Within HSEsol, Cu2Ga2Te3Se (C2) is found to have a calculated Eg (direct) of 1.35 eV, a calculated E_gap with SO coupling of 1.15 eV, a ρ_calc of 5.99 g/cm³ and a signed distance to the hull of all other phases (positive above) of 12 meV/atom.
K2LuIO6 (Fm-3m) was studied in HSE06 hybrid DFT, where its calculated Eg (direct) equals 4.01 eV, its calculated E_gap with SO coupling equals 4.02 eV and its calculated minimum direct band gap with spin-orbit coupling equals 4.02 eV.
C14H8Cu2N14 (P21/c) was studied in r²SCAN+rVV10, where its zz component of the Cu electric-field-gradient tensor in its principal axis system equals -16.7 ×10²¹ V/m², its asymmetry parameter of the electric field gradient at Cu equals 0.76, its magnitude of the Cu quadrupole coupling constant equals 89.0 MHz and its position of the highest-frequency peak in the copper NQR spectrum equals 48.6 MHz.
AgIn5S8 (P-42m) was studied in r²SCAN+rVV10, where its energy separation between the two highest valence bands equals 0.00 eV.
Within r²SCAN+rVV10, the (10-1) surface of BiScS3 (P21/m) (ending in S over ScS, from the bulk band edges) is found to have a valence band maximum below the vacuum level of 6.01 eV.
Within DFT (PBEsol), thortveitite-type Ca2As2O7 (C2/m) is found to have a lowest optical phonon frequency at Γ (imaginary shown as negative) of -79.01 cm⁻¹, a direction-averaged optical dielectric constant of 3.125 and a static refractive index n(0) averaged over directions of 1.768.
Ca3Fe2Ge4 (C2/m) was studied in r2SCAN meta-GGA, where its elastic constant C46 equals -3.7 GPa.
Within HSE06 hybrid DFT, a configurationally random alloy of Cd0.257Zn0.743Se (F-43m) is found to have a calculated E_gap with SO coupling of 2.03 eV and a calculated bowing constant of the band gap of 0.43 eV.
N-type conduction in RbSb2(PO4)(SO4)2 (P-1) was studied in r²SCAN + SOC, where its thermopower S with 1e+18 carriers/cm³ at 600 K equals -676 μV/K, its thermopower S with 1e+19 carriers/cm³ at 600 K equals -478 μV/K, its thermopower S with 1e+20 carriers/cm³ at 600 K equals -281 μV/K and its thermopower S with 1e+21 carriers/cm³ at 600 K equals -104 μV/K.
Au3Ge2Sb2 (C2/m) was studied in r2SCAN meta-GGA, where its volume-normalized absorption cross section of a small nanosphere in water (400–700 nm) equals 12 μm²/μm³ and its volume-normalized absorption cross section of a small nanosphere in water (700–1350 nm) equals 3.6 μm²/μm³.
Within r²SCAN+rVV10, PuIBr (C2/m) is found to have a ΔHf of -1.57 eV atom⁻¹.
Fm-3m Al(111) on P63/mmc Al5C3N(0001) was studied in r²SCAN+rVV10 with HSE06 band edges (remark: this method failed a lab check: a barrier's change between two metals on one substrate), where its φBn equals 0.939 eV and its φBp equals 1.36 eV.
BaCd4Ge2 (Cmmm) was studied in r2SCAN meta-GGA, where its ΔHf equals -0.29 eV atom⁻¹.
Ir4CuGa3 (I4/mmm) was studied in r2SCAN meta-GGA, where its compression modulus equals 251 GPa.
Within PBEsol+SOC, Ti3Pt2Au (P4/mmm) is found to have a density of electronic states g(E) within roughly 0.2 eV on either side of the Fermi level of 1.218 states/eV per atom.
As measured, SrSi (Cmcm) has a density of 3.39 g/cm³ (CrB type (CaSi isotype), single crystal) and a = 4.826, b = 11.337, c = 4.052 Å (on the paper's own axes). Within r2SCAN meta-GGA, CrB-type strontium monosilicide is found to have a ρ_calc of 3.470 g/cm³, a mean nearest-neighbour distance of 2.876 Å, a unit cell dimension a of 4.829 Å, a b-axis length of 11.32 Å, a lattice constant c of 4.053 Å and an average Sr-site bond length (7 nearest neighbors) of 3.297 Å.
Sr2NI(0001) with a SrZnF4(112) overlayer was studied in r²SCAN+rVV10 with HSE06 band edges, where its Ev(SrZnF4) - Ev(Sr2NI) equals -4.42 eV and its Ec(SrZnF4) - Ec(Sr2NI) equals 0.44 eV.
Within r²SCAN shifted to the HSE06 gap + SOC, Bi6MgO4(AsO4)4 (P-1) is found to have a long-wavelength refractive index of 2.09, a high-frequency dielectric constant of 4.39, a n(589 nm) of 2.16, an optical anisotropy Δn in the long-wavelength limit of 0.048, an optical anisotropy Δn (589 nm) of 0.056 and a reciprocal dispersive power of 23.
Within r2SCAN meta-GGA, perovskite NdRhO3 is found to have a Nd rms displacement from equilibrium along a, ⟨u_a²⟩^(1/2), at 298 K of 0.065 Å, a root mean square displacement (RMSD) of Nd along the crystallographic b axis at 298 K of 0.068 Å, a root-mean-square displacement of neodymium along the c axis at 298 K of 0.070 Å, a Rh rms displacement from equilibrium along a, ⟨u_a²⟩^(1/2), at 298 K of 0.054 Å, a root mean square displacement (RMSD) of Rh along the crystallographic b axis at 298 K of 0.054 Å and a root-mean-square displacement of rhodium along the c axis at 298 K of 0.057 Å.
Pb2CoTeO6 (R-3) was studied in r²SCAN+U, where its elastic constant C11 equals 176 GPa, its elastic constant C12 equals 129 GPa, its elastic constant C13 equals 101 GPa, its elastic constant C33 equals 231 GPa, its elastic constant C44 equals 44.5 GPa and its elastic constant C14 equals 20.6 GPa.
Within r2SCAN meta-GGA, KZn4(BO3)3 (P2/c) (300 K) is found to have a median group velocity vg of the heat carriers of 1.8 km/s.
CaCrSi4O10 (P4/ncc) was studied in r²SCAN+U, where its shear modulus equals 37.8 GPa, its E equals 102 GPa, its Poisson's ratio σ equals 0.34, its ρ_calc equals 2.93 g/cm³, its B equals 101 GPa and its universal elastic anisotropy index equals 2.2.
Within r2SCAN meta-GGA, Ba2CaCu3F14 (C2/c) is found to have a shear modulus of 31.7 GPa, an E of 82.7 GPa, a Poisson's ratio σ of 0.30, a ρ_calc of 4.86 g/cm³, a B of 70.1 GPa and a universal elastic anisotropy index of 0.09.
Within DFT (PBEsol), CdBe3S4 (R3m) (at 0.5 GPa) is found to have a lowest optical phonon frequency at Γ (imaginary shown as negative) of 55.34 cm⁻¹.
Within HLE16, the (010) Ag2MnCr2S6 surface (C2/m) (film 10.2 angstroms in thickness) is found to have a maximum atom-resolved spin moment of 4.011 μ_B.
C10H18Cl2CoN6 (P-1) was studied in r²SCAN+rVV10, where its mean Co Bader volume equals 12.4 Å^3, its mean C Bader volume equals 9.3 Å^3, its mean N Bader volume equals 13.3 Å^3, its mean H Bader volume equals 5.6 Å^3 and its mean Cl Bader volume equals 32.5 Å^3.
TaNb2Se4 (C2/m) was studied in r2SCAN meta-GGA, where its elastic constant C46 equals 16.9 GPa.
Sr4GeP4 (P42/nmc) was studied in r²SCAN+rVV10, where its elastic constant C11 equals 92.9 GPa, its elastic constant C12 equals 38.7 GPa, its elastic constant C13 equals 28.8 GPa, its elastic constant C33 equals 89.9 GPa, its elastic constant C44 equals 28.1 GPa and its elastic constant C66 equals 44.4 GPa.
Within r²SCAN+U+rVV10, TiCl3 (titanium trichloride) (C2/c) (600 K) is found to have a lattice contribution to the thermal conductivity parallel to a of 1.9 W/(m K).
Ba4Pd3Cu (Pmm2) was studied in r2SCAN meta-GGA, where its compression modulus equals 29 GPa.
Within r²SCAN+rVV10, Y6CS2 (C2/m) is found to have an E_hull of 96 meV/atom, a cohesive energy of 5.58 eV atom⁻¹ and a ρ_calc of 4.51 g/cm³.
Within r2SCAN meta-GGA, Nd2MoTe4O14 (P-1) is found to have an electron occupation of the 5d subshell per neodymium atom of 1.1, a centroid of the occupied Nd 5d PDOS (E_VBM = 0) of -3.10 eV, an electron occupation of the 4d subshell per molybdenum atom of 3.4, a centroid of the occupied Mo 4d PDOS (E_VBM = 0) of -4.02 eV, an electron occupation of the 5s subshell per tellurium atom of 1.4 and a centroid of the occupied Te 5s PDOS (E_VBM = 0) of -8.08 eV.